First-principles data

When BiI₆Li₂Rb (R3̄, No. 148) is calculated with r2SCAN shifted to the HSE06 gap + SOC, the computed onset above band gap is 0.10 eV, the onset of direct absorption at 10 per μm is 2.67 eV, the direct absorption at 589 nm is 0.00 per μm and the efficiency of an ideal solar cell 0.5 μm thick by direct absorption is 9.3 %.

We ran r2SCAN with HSE06's shift on amorphous Sb23Ge9In5Se63 (remark: a learned potential made the glass) and found that its refractive index at 1550 nm is 2.934.

When AlNiPtRu (F4̄3m, No. 216) is calculated with PBEsol, the volume is 13.3 Å³/atom.

We ran r2SCAN on SbVZr (I4/mmm, No. 139) and found that its states at Fermi level with spin-orbit coupling is 0.59 per eV per atom.

When CrNa₃Pu₂Te₆ (C2/m, No. 12) is calculated with r2SCAN+rVV10, the energy above hull is 41 meV/atom, the cohesive energy is 3.58 eV/atom, the density is 6.27 g/cm³ and the formation energy with spin-orbit coupling is -1.102 eV/atom.

We ran r2SCAN on Bi₃LuO₆ (R3̄, No. 148) and found that its electrons per atom (filled shells, Lu 5d) is 1.2, its band centre from the valence band top (filled shells, Lu 5d) is -3.22 eV, its electrons per atom (filled shells, Lu 4f) is 14, its band centre from the valence band top (filled shells, Lu 4f) is -2.10 eV, its electrons per atom (filled shells, Bi 6s) is 1.7 and its band centre from the valence band top (filled shells, Bi 6s) is -8.27 eV.

When B(In) in AuInZr (F4̄3m, No. 216) (in the growth that favours it most) is calculated with r2SCAN with HSE06 band edges, the formation energy with Fermi level at valence band top (charge +2) is 4.33 eV, the formation energy with Fermi level at valence band top (charge +1) is 4.11 eV and the formation energy with Fermi level at valence band top (charge 0) is 3.92 eV.

We ran SCAN0 on ordered YAl₀.₂₅Ga₀.₇₅O₃ (P1̄, No. 2) and found that its computed band gap is 7.44 eV.

We ran r2SCAN+rVV10 on ordered ZnTe₀.₈S₀.₂ (Imm2, No. 44) and found that its density is 5.52 g/cm³, its energy above competing phases is 30 meV/atom and its cohesive energy is 2.74 eV/atom.

We ran r2SCAN on CaIr₃P₂ (C2/m, No. 12) and found that its mean Bader basin volume (Ca) is 11.8 Å³, its mean Bader basin volume (Ir) is 18.1 Å³ and its mean Bader basin volume (P) is 13.9 Å³.

We ran r2SCAN+rVV10 on α-Al(100) on a cubic BaSnO₃(100) substrate (remark: this method failed a lab check: work of separation) and found that its work of separation is 2.24 J/m².

We ran r2SCAN on Mg on Ga's site next to P on N's site in wurtzite GaN (P63mc) (remark: Mg_Ga–P_N(+5) may not be converged; Mg_Ga–P_N can rearrange into a lower defect) and found that its transition level above valence band (+5/0) is 0.01 eV.

When EuKS₂ (R3̄m, No. 166) is calculated with r2SCAN+rVV10, the volume is 26.9 Å³/atom. As measured, it has a volume of 26.45 Å³/atom (302 K, diffraction).

When Ag(Hg) in HHgNO₄ (P2₁/c, No. 14) (in equilibrium with the phases into which the crystal would decompose) is calculated with r2SCAN+rVV10 with HSE06 band edges, the formation energy with Fermi level in mid gap is 0.52 eV.

We ran HSE12 on ordered SrZn₂Al₀.₅In₀.₅Si (C2, No. 5) and found that its density of states within about 0.2 eV of the Fermi level is 0.175 states/eV per atom.

When SnGePb (P3m1) is calculated with HISS+SOC, the computed band gap is 0.00 eV.